Computed values

## AgAl<sub>5</sub> [P2/m]
DFT-r2SCAN results
lowest zone-center optical phonon frequency (negative if imaginary): 81.70 cm⁻¹

## K2PdC2 [Fddd]
r2SCAN+rVV10 results
formation energy per atom: 0.01 eV per atom

## YHfTaO<sub>6</sub> [C2/c]
DFT-r2SCAN results
magnetic moment: 0.00 μB per atom

## TlPb2Nb3O10 [P3m1]
DFT-r2SCAN results
volume: 14.3 Å^3/atom

## Ti2AsPo2 [R-3m]
r2SCAN+rVV10 results
wavenumber of the lowest optical phonon at the Γ point: 55 cm⁻¹
highest Γ-point phonon frequency without LO–TO splitting: 281 cm⁻¹

## CaCAs<sub>2</sub> [R-3m]
DFT-PBEsol results
remark: without LO-TO splitting
maximum zone-center phonon frequency (no LO-TO splitting): 1104 cm⁻¹

## YScIn<sub>2</sub>N<sub>4</sub> [Cm]
SevenNet-0 (machine-learned potential) results
volume: 13.1 Å^3/atom

## Al<sub>2</sub>Si<sub>3</sub>O<sub>8</sub>F<sub>2</sub> [P1]
DFT-r2SCAN results
D<sub>calc</sub>: 2.86 g/cm3
E<sub>coh</sub>: 6.27 eV per atom

## Mg(ClO<sub>4</sub>)<sub>2</sub> [P2<sub>1</sub>/c]
a hybrid's calculation of manganese's light (HSE06 ΔSCF on r2SCAN+U's structure, scaled to measurement) results
Mn²⁺ emission energy: 2.02 eV

## TiSiO4 [Cmmm]
DFT-PBEsol results
remark: doubtful
static ε<sub>r</sub>: 105.1
experiment: Ti0.5Si0.5O2 (alloy): static permittivity = 23 (sol-gel film calcined at 600 C, 0.5 kHz to 13 MHz, approximate)

## Y<sub>2</sub>AsTe [R-3m]
DFT-r2SCAN results
ρ(300 K): 25.4 μΩ-cm

## ScZr<sub>2</sub>Sn [Cmcm]
DFT-r2SCAN results
volume: 22.4 Å^3/atom